Computed values

P63/mmc Ti2InN(10-10) on Cmc21 Ag2GeS3(100) | r²SCAN+rVV10 with HSE06 band edges (remark: this method failed a lab check: a barrier's change between two metals on one substrate) | electron barrier: 0.32 eV | hole barrier: 1.30 eV
TaMnCoAl [F-43m, no. 216], at 4.5 GPa | HSE06 | calculated smallest direct gap: 1.555 eV
ZnMoN2 [P63mc, no. 186] | r²SCAN | bulk modulus: 256 GPa
tetragonal zircon BiVO4, Zr incorporated on the Bi sublattice, 1 in 6 | HSE06 (remark: doubtful: it includes the strain energy of another functional's geometry) | substitution energy: -4.85 eV
Sr2La2MgO4(O2)2 [C2/c, no. 15] | r²SCAN | shear modulus: 54 GPa | Young's modulus: 140 GPa
SrCoSbO5 [C2/c, no. 15] | r²SCAN+U shifted to the HSE06 gap | onset of direct absorption at 1 per μm: 3.27 eV | calculated onset above band gap: 0.22 eV | onset of direct absorption at 10 per μm: 3.75 eV | direct absorption at 589 nm: 0.00 per μm | efficiency of an ideal solar cell 0.5 μm thick by direct absorption: 2.4 %
MnP4O11 [P21/c, no. 14] | r²SCAN+U and HSE06 | static dielectric constant: 5.1
Rb2Nd2PaSe6 [C2/m] | r²SCAN+rVV10 | net moment without 4f moments: 1 μB per formula unit | magnetisation without 4f moments: 0.031 T
NiPt2Zn [P4/mmm, no. 123] | AM05 (remark: doubtful: it includes the strain energy of another functional's geometry) | formation energy: -0.28 eV per atom
GeTa2O6 [Cc, no. 9], conduction electrons | r²SCAN + spin-orbit coupling | Seebeck coefficient at 300 K (doping 1e+18 per cm³): -698 μV/K | Seebeck coefficient at 300 K (doping 1e+19 per cm³): -500 μV/K | Seebeck coefficient at 300 K (doping 1e+20 per cm³): -304 μV/K | Seebeck coefficient at 300 K (doping 1e+21 per cm³): -119 μV/K
Ta2W3C5 [P-6m2, no. 187], neutral W antisite on the Ta site, 40-atom cell | r²SCAN+rVV10 | density of states within about 0.4 eV of the Fermi level: 0.381 states/eV per atom
Ta2NbRu [Fm-3m, no. 225] | r²SCAN | colour CIELAB (L*): 81 | colour CIELAB (a*): 3 | colour CIELAB (b*): 0.00 | colour CIELAB (C*): 3
Al4SiO8 [C2/m, no. 12], F incorporated on the O sublattice, site 4i at 0.16 0 0.21 | r²SCAN with HSE06 band edges | transition level above valence band (+1/-1): 5.88 eV | transition level below conduction band (+1/-1): 0.75 eV
Au2SiSe3 [Cmc21, no. 36] | revPBE0 | onset of strong absorption (10 per μm): 3.777 eV | reflectance at 589 nm: 19.44 % | refractive index at 589 nm: 2.577 | extinction coefficient at 589 nm: 0.000 | refractive index at 193 nm: 2.243 | extinction coefficient at 193 nm: 2.003
K3Ag2PdCl9 [P-3m1, no. 164] | r²SCAN+rVV10 | permittivity at 633 nm (ε1): -1.7 | permittivity at 633 nm (ε2): 3.2
CoF2 [Pbcn, no. 60] | HSE06 | sizes of the largest moments within atomic spheres (Co): 2.65 μB [expt.: CoF2 (rutile, P42/mnm): ordered moment = 2.57 μB (powder, for Co, neutron diffraction)]
ordered Cu4Te0.5S2.5 [F-43m, no. 216] | r²SCAN | elastic constant (C11): 142 GPa | elastic constant (C12): 62.3 GPa | elastic constant (C44): 21.2 GPa
SrMgSi [Pnma, no. 62], H interstitial, in the growth that favours it most | r²SCAN with HSE06 band edges (remark: further charges may be stable) | formation energy with Fermi level at valence band top (charge +1): 0.76 eV | formation energy with Fermi level at valence band top (charge -1): 0.95 eV
Al6As5Se [C2/m, no. 12] | GGA-PBEsol | density: 4.680 g/cm³ | mean distance to the nearest neighbour: 2.607 Å | lattice constant a: 6.418 Å | lattice constant b: 11.21 Å | lattice constant c: 6.435 Å | β of the conventional cell: 109.4 °
AlGaAs2 (100) [zincblende (110)]/MgB7 (010) stack | r²SCAN+rVV10 | work of separation: 2.55 J/m² | shortest distance across: 2.12 Å | interface dipole: 0.53 eV
W3P [I-42m] | r²SCAN | nearest neighbours (W–P): 2.43 Å
TiSnF6 [C2/c], holes | r²SCAN + spin-orbit coupling | Seebeck coefficient at 900 K (doping 1e+18 per cm³): 770 μV/K | Seebeck coefficient at 900 K (doping 1e+19 per cm³): 571 μV/K | Seebeck coefficient at 900 K (doping 1e+20 per cm³): 373 μV/K | Seebeck coefficient at 900 K (doping 1e+21 per cm³): 179 μV/K
ErMg (100)/La2Si2O7 (011) stack | r²SCAN+rVV10 (remark: this method failed a lab check: work of separation) | work of separation: 1.25 J/m²
non-crystalline ZnO-MgO-HfO2-In2O3 (28.7 mol% MgO, 21.5 mol% HfO2 and 2.6 mol% In2O3, balance ZnO) | r²SCAN+rVV10 (remark: a learned potential made the glass) | density: 6.05 g/cm³